DFT results

## tetragonal SnMgLi$_{2}$S$_{4}$ (I-4)
r²SCAN results
highest zone-centre vibrational wavenumber excluding the longitudinal-optical (LO) shift: 367 cm-1
wavenumber of the most intense Raman band in the 120–400 cm⁻¹ region: 339 cm-1
scattering efficiency S of the strongest band at Raman shifts from 120 to 400 cm⁻¹: 815.0 10⁻⁹ per cm and steradian
differential Raman cross-section per unit volume summed over all non-LO lines between 120 and 400 cm⁻¹: 1653.0 10⁻⁹ per cm and steradian
fraction of the full spectrum's integrated Raman intensity due to the strongest line from 120 to 400 cm⁻¹: 46 %

## hexagonal AlBiTe$_{3}$ (P6$_{3}$mc)
r2SCAN+D4 results
total magnetic moment per atom: 0.0 μ_B/atom

## tetragonal barium aluminum sulfide (I-4)
HSE results
V/N: 27 Å^3/atom

## orthorhombic lithium iron(II) phosphate (Pnma)
r2SCAN+U results
V/N: 10 Å^3/atom
observed: volume = 10.41 Å³/atom (diffraction)

## orthorhombic MoHfGe (Pnma)
r²SCAN results
formation energy from the elements: -0.6 eV/atom

## TiRu3Al2 (P-3m1)
PET-OMAD-S (machine-learned potential) results
bulk modulus B$_{0}$: 202 GPa

## cubic RhThAs (F-43m)
r2SCAN+rVV10 results
mass density: 10.05 g cm⁻³
energy above the convex hull of competing phases: 153 meV per atom
E$_{coh}$: 6.24 eV/atom

## orthorhombic SnPbCsI$_{5}$ (Fmmm), -0.5% axial strain in the [010] direction
GGA-PBE results
strain-induced change in total energy: 0.084 meV per atom
σ (uniaxial, tension positive): -0.116 GPa

## cubic OsWV$_{2}$ (Fm-3m)
phonons alone in PBEsol, at 300 K results
electron mean free path λ (300 K): 8.5 nm

## AuBi (P63/mmc)
r²SCAN results
V/N: 26 Å^3/atom

## trigonal NbHgO$_{3}$ (P-31m)
r²SCAN results
ion-clamped dielectric constant: 4.98

## triclinic trisodium orthoborate (P-1)
GGA-PBEsol results
mass density: 2.55 g cm⁻³

## orthorhombic Pd$_{6}$Gd$_{3}$Si$_{4}$ (Cmmm)
r²SCAN results
mass density: 8.62 g cm⁻³
energy above the convex hull of competing phases: 35 meV per atom
E$_{coh}$: 5.18 eV/atom
DOS at E$_{F}$: 0.55 per eV per atom

## orthorhombic ZnICl (Cmc2$_{1}$)
r²SCAN results
r2SCAN-calculated ε$_{inf}$: 3.37

## CaSbTe2 (P4/mmm), wavelength: 800, thickness: 10
PBEsol, from the optical spectrum results
intraband plasma energy ħω_p: 7.01 eV

## orthorhombic FeAgSe$_{2}$ (Pmc2$_{1}$)
r²SCAN results
mass density: 5.56 g cm⁻³
E$_{coh}$: 3.46 eV/atom